Calculated properties

formula & symmetry & case & method & remark & result & experiment \\
\hline
cubic Laves phase CaPd$_{2}$ & - & - & r2SCAN meta-GGA & - & volume-specific absorption cross-section σ$_{abs}$/V of a small sphere in H₂O (400–700 nm) 22 μm²/μm³; volume-specific absorption cross-section σ$_{abs}$/V of a small sphere in H₂O (700–1350 nm) 4.3 μm²/μm³ & - \\
MgSc2NbN4 & P2/m & - & r2SCAN meta-GGA & - & elastic tensor component C$_{11}$ 489 GPa; elastic tensor component C$_{12}$ 112 GPa; elastic tensor component C$_{13}$ 99.9 GPa; elastic tensor component C$_{22}$ 458 GPa; elastic tensor component C$_{23}$ 109 GPa; elastic tensor component C$_{33}$ 450 GPa & - \\
AuInS$_{3}$Sn & Cmcm, orthorhombic & - & HSE06 + spin-orbit coupling & - & undoped b-axis Seebeck coefficient at 600 K 463 μV/K; undoped b-axis Seebeck coefficient at 900 K 278 μV/K; Seebeck coefficient along c at zero doping and T = 900 K -169 μV/K & - \\
Ag(111) on HfO2(210) (polar orthorhombic hafnia structure) & - & - & r²SCAN+rVV10 & this method failed a lab check: a work of adhesion's change between two substrates & work of separation 0.88 J/m²; effective work of adhesion min(W$_{sep}$, 2γ_metal) 0.88 J/m²; wetting angle 107 ° & - \\
Ge$_{3}$Mn$_{2}$PdSc$_{3}$ & Amm2, orthorhombic & - & r2SCAN meta-GGA & - & 3d-projected electron count per Sc site in the occupied bands 1.9; scandium 3d band centre (filled states only, Fermi level at zero) -2.23 eV; 3d-projected electron count per Mn site in the occupied bands 5.6; manganese 3d band centre (filled states only, Fermi level at zero) -3.22 eV; 4d-projected electron count per Pd site in the occupied bands 9.3; palladium 4d band centre (filled states only, Fermi level at zero) -3.74 eV & - \\
Li7CdMn6S7Br7 & R3 & - & r²SCAN+U+rVV10 & - & total magnetic moment per atom 0.0 μ_B/atom & - \\
La2W2O9 & P-1 & temperature: 300 & DFT (PBEsol) & - & lattice thermal conductivity along the most conductive direction at 300 K from the Boltzmann transport equation with PBEsol 2.32 W m-1 K-1; average lattice thermal conductivity of the isotopically pure crystal at 300 K (BTE, PBEsol) 1.87 W m-1 K-1; proportion of heat-carrying phonon scattering caused by 4-phonon interactions at 300 K (Peierls-Boltzmann equation, DFT-PBEsol) 9.8 %; thermal-conductivity-weighted median phonon mean free path Λ$_{50}$ at 300 K (Boltzmann transport, PBEsol) 12.3 nm; PBEsol lattice thermal conductivity κ$_{a}$ at T = 300 K from the Peierls–Boltzmann equation 2.05 W m-1 K-1; lattice thermal conductivity along the b axis at 300 K from the Boltzmann transport equation with PBEsol 1.57 W m-1 K-1 & - \\
Hf$_{2}$PtV & P4/mmm, tetragonal & - & r2SCAN meta-GGA & - & EFG asymmetry parameter η at the Hf site 0.00; vanadium electric field gradient (V$_{zz}$) 3.37 ×10²¹ V/m²; EFG asymmetry parameter η at the V site 0.00 & - \\
CdLa$_{2}$O$_{6}$Rh & P2$_{1}$/c, monoclinic & - & r2SCAN meta-GGA & - & cell volume per atom 14 Å³ per atom & - \\
AuCNTi$_{3}$ & P$\bar{3}$m1, trigonal & - & r2SCAN meta-GGA & metallic, and in good metals electrons carry most of the heat & ratio of bulk to shear moduli (K/G) 1.99; longitudinal sound velocity 6.40 km s⁻¹; transverse sound velocity 3.51 km s⁻¹; Debye sound velocity v$_{D}$ 3.92 km s⁻¹; Debye temperature θ$_{D}$ 504 K; minimum lattice thermal conductivity κ$_{min}$ 1.4 W m-1 K-1 & - \\
LiMn$_{3}$ & Fm$\bar{3}$m, cubic & double counting: fixed, bands: pbesol, kelvin: 600 & PBEsol+DMFT at 600 K with a fixed double counting & - & percentage of magnetic-ion-derived states at the poorer edge of the DMFT gap E$_{g}$, reported as 0 if E$_{g}$ is zero or set by a wide band 0.00 %; DMFT lasting moment m averaged over the Mn sites 3.53 μ_B & - \\
Co$_{4}$NiPt & P6/mmm, hexagonal & neutral vacant Pt site, 36 atoms per supercell, pure elements as reference & r2SCAN meta-GGA & doubtful: a reported test of magnetic order or of stability may not show what is said of it & defect formation energy 1.8 eV & - \\
BiO$_{12}$Pu$_{3}$Rb$_{4}$ & I4/mmm, tetragonal & - & r2SCAN meta-GGA & - & calculated E$_{g}$ (with SOC) 0.00 eV & - \\
C$_{21}$H$_{16}$O$_{3}$ & P2$_{1}$, monoclinic & - & r²SCAN+rVV10 & - & electron effective mass along the b axis 14 m0; electron eff. mass (3° off the (100) normal) 21 m0 & - \\
GaS$_{8}$V$_{4}$ & F$\bar{4}$3m, cubic & - & DFT (PBE) & - & unit-cell parameter a 9.729 Å & a = 9.661 Å (300 K, X-ray powder diffraction) \\
BaAgSb(10$\bar{1}$0) covered by NbP(001) & - & - & r²SCAN+rVV10 with HSE06 band edges & this method failed a lab check: a barrier's change between two metals on one substrate & Schottky barrier height for electrons 0.61 eV & - \\
Fr2RaU2O7 & I4/mmm & - & r²SCAN+U shifted to the HSE06 gap & - & refractive index in the long-wavelength limit 1.97; high-frequency dielectric constant 3.87; refractive index at 589 nm 2.01; long-wavelength birefringence 0.051; 589 nm birefringence 0.051; Abbe number V$_{d}$ 34 & - \\
As$_{2}$CaNi$_{4}$Sb & P4/mmm, tetragonal & - & r2SCAN meta-GGA & - & reflectance at a wavelength of 450 nm 42 %; reflectance at a wavelength of 550 nm 44 %; reflectance at a wavelength of 633 nm 49 %; reflectance at a wavelength of 650 nm 49 % & - \\
O$_{13}$V$_{6}$ & Fmmm, orthorhombic & - & r²SCAN+U & has imaginary modes; may be too low, without LO-TO splitting & phonon cut-off frequency ν$_{max}$ 905 1/cm & - \\
AuBa$_{2}$N & R3m, rhombohedral & - & HSE06 hybrid DFT & - & calculated VBM–CBM gap 1.4 eV & - \\
Mg$_{5}$O$_{6}$Zn & C2/m, monoclinic & - & r2SCAN meta-GGA & - & zinc electric field gradient (V$_{zz}$) 0.32 ×10²¹ V/m²; EFG asymmetry parameter η at the Zn site 0.29; magnitude of the Zn quadrupole coupling constant 0.958 MHz; maximum zinc nuclear quadrupole resonance (NQR) frequency 0.283 MHz & - \\
cubic perovskite CuLaO$_{3}$ & - & at 8 gigapascals & HSE12s & - & mean density of states in a window of roughly ±0.2 eV centred on E$_{F}$ 0.167 states/eV per atom & - \\
Cu$_{4}$S$_{5}$Sn$_{2}$ & R$\bar{3}$m, rhombohedral & 119Sn Mössbauer spectrum & r2SCAN meta-GGA & - & δ$_{IS}$ (Sn, rel. to CaSnO$_{3}$ or SnO$_{2}$) 3.74 mm/s; Mössbauer quadrupole splitting of tin -0.03 mm/s; tin electric field gradient (V$_{zz}$) 0.37 ×10²¹ V/m²; EFG asymmetry parameter η at the Sn site 0.00 & - \\
InRbTe$_{2}$ & I4/mcm, tetragonal & at T = 300 K & r²SCAN+rVV10 & - & cubic anharmonic force as a percentage of the harmonic force at classical thermal displacements 23; four-phonon percentage of the total scattering rate of heat-carrying phonons 13; tunnelling contribution as a percentage of thermal conductivity 5 & - \\